r2SCAN predicts that intermetallic MgNiZn11 (C2/m) has a Vzz at the Mg nucleus of -0.40 ×10²¹ V/m², an EFG asymmetry parameter η at the Mg site of 0.63, a magnitude of CQ(Mg) of 1.93 MHz, a highest Mg NQR frequency of 0.542 MHz, a Vzz at the Ni nucleus of 0.64 ×10²¹ V/m² and an EFG asymmetry parameter η at the Ni site of 0.89.
PBEsol gives NbRuSi (niobium ruthenium silicide) (P-6m2) (+2% isotropic strain within the (10-10) plane) (remark: without LO-TO splitting) a highest-frequency Γ mode without LO–TO splitting of 377 cm-1.
r2SCAN predicts that BaBiF5 (barium bismuth fluoride) (C2/c) has a 46 component of the elastic stiffness tensor in Voigt notation of 8.2 GPa.
r2SCAN gives TiTa2V2B6 (titanium tantalum vanadium boride) (Cmmm) a mean atoms-in-molecules (AIM) basin volume for Ti of 8.2 Å3, a mean atoms-in-molecules (AIM) basin volume for Ta of 12.7 Å3, a mean atoms-in-molecules (AIM) basin volume for V of 9.3 Å3 and a mean atoms-in-molecules (AIM) basin volume for B of 9.1 Å3.
HSE06 predicts that the Fe_i defect in a-Ta0.2857O0.7143 (avg. over sites) (remark: this method missed its lab check; a learned potential made the glass) has a vertical level position in the gap measured from EV, charge change +3 to +2 of 3.23 eV, an Ec − E_vert(+3→+2) of 1.66 eV, a vertical level position in the gap measured from EV, charge change +2 to +3 of 0.53 eV, an Ec − E_vert(+2→+3) of 4.35 eV, a vertical level position in the gap measured from EV, charge change +1 to +2 of 2.96 eV and an Ec − E_vert(+1→+2) of 1.94 eV.
HSE06 gives CuPt-ordered InGaP2 (R3m) a calculated min. direct gap of 1.49 eV. Measurements on it find a band gap of 1.8 eV (CuPt-ordered, 298 K, spontaneously ordered sample, approximate value).
r2SCAN+U+rVV10 gives Br2Cl5Cu2Tl3 (I4/mmm) a N(EF) including spin-orbit coupling of 0.16 per eV per atom.
r2SCAN gives intermetallic Ca5Cu2Sn (I4/mcm) a Vzz at the Cu nucleus of 0.98 ×10²¹ V/m², an EFG asymmetry parameter η at the Cu site of 0.91, a magnitude of CQ(Cu) of 5.22 MHz, a highest Cu NQR frequency of 2.95 MHz, a Vzz at the Sn nucleus of 2.99 ×10²¹ V/m² and an EFG asymmetry parameter η at the Sn site of 0.00.
r2SCAN predicts that La3RuPd2 (P4/mmm) has a mean atoms-in-molecules (AIM) basin volume for La of 21.7 Å3, a mean atoms-in-molecules (AIM) basin volume for Ru of 25.8 Å3 and a mean atoms-in-molecules (AIM) basin volume for Pd of 26.2 Å3.
r2SCAN predicts that W2Mn3Co (R-3m) has a real dielectric function ε1(633 nm) of 4.8 and an imaginary part of the dielectric function at 633 nm of 33.
SG4 predicts that the V_O^0 defect in AlBBaF2O3 (P63/m) (48-atom host supercell) has a calculated largest gap near EF of 4.235 eV and a calculated energy separation between the highest filled and lowest empty states of 4.235 eV. As measured, undoped AlBBaF2O3 (P-62c) has an optical gap of 7.52 eV (UV absorption edge).
r2SCAN+rVV10 gives the gallium(010)/single-layer molybdenum diselenide contact an unrelaxed work of separation W_sep of 0.546 J/m2, an interlayer spacing at the contact of 2.706 Å, a work function Φ of the contact of 4.754 eV and a vacuum level shift on adding the 2D layer of -0.267 eV.